Computed values

1. CuAlBPN₄ (I4̄): DFT (r2SCAN) V/N 9 Å³/atom
2. CdSc₂SnO₆ (R3): DFT (r2SCAN) V/N 12 Å³/atom
3. Y₆Cu₆Te₂Se (P6̄2m): PET-OMAD-S (machine-learned potential) V/N 22 Å³/atom
4. MgIrRuCoC (Pmmm): DFT (r2SCAN) V/N 12 Å³/atom
5. silicon ditelluride (Fd3̄m): mBEEF V/N 27 Å³/atom
6. C₈H₆N₂S₆ (P2₁/c), at 0.5 GPa: PET-OMat-S+D3(BJ) (machine-learned potential) (remark: doubtful: it relaxed to a cell whose proportions differ from the given one's by over 8%) V/N 13 Å³/atom; vs expt.: C8H6N2S6 (P21/c) at ambient pressure: volume 13.60 Å³/atom (150 K, diffraction)
7. Sc₂Zn₅Sn (Cmcm): DFT (r2SCAN) V/N 18 Å³/atom
8. Cu₂Ni₃S₄ (P3̄m1): r2SCAN+rVV10 V/N 14 Å³/atom
9. BaSrBiInO6 (Pc): DFT (r2SCAN) V/N 15 Å³/atom
10. In9Sn2Bi (P4/mmm): DFT (r2SCAN) V/N 27 Å³/atom
11. thallium tellurite (P1̄): DFT (r2SCAN) V/N 22 Å³/atom; vs expt.: Tl2TeO3 (Pban): volume 20.07 Å³/atom (diffraction)
12. ordered Zn₀.₅Hg₀.₅Se (P4̄m2): Stillinger-Weber (force field) V/N 25 Å³/atom
13. calcium magnesium metasilicate (C2/c): DFT (r2SCAN) V/N 12 Å³/atom; vs expt.: volume 10.98 Å³/atom (diffraction)
14. ZnTaO₃ (P1̄): DFT (r2SCAN) V/N 14 Å³/atom
15. ordered InP₀.₈Sb₀.₂ (I4̄m2), -2% biaxial strain in the (001) plane: GFN1-xTB (tight binding) V/N 28 Å³/atom
16. CsZn₄Sb₃ (P4/mmm): r2SCAN+rVV10 V/N 27 Å³/atom
17. La₂SnSe (R3̄m): DFT (r2SCAN) V/N 33 Å³/atom
18. GdHfGe (P4/nmm): DFT (r2SCAN) V/N 23 Å³/atom
19. NaInPaCl₆ (P3̄1c): r2SCAN+rVV10 V/N 31 Å³/atom
20. Ca₀.₈₉₂Mg₀.₁₀₈O (Fm3̄m), random solid solution: DFT (r2SCAN) V/N 13 Å³/atom
21. TlCd2O2(BO3) (Pbam): DFT (r2SCAN) V/N 13 Å³/atom
22. C₁₂H₁₇NO₃S (P1̄): r2SCAN+rVV10 V/N 9 Å³/atom
23. Ag₂CdSe₄ (I4₁/a), at 2 GPa: DFT (r2SCAN) (remark: doubtful: the cell's symmetry or starting geometry may have kept it from a lower structure) V/N 22 Å³/atom
24. Ca₃Sn (Pm3̄m): DFT (PBEsol) V/N 30 Å³/atom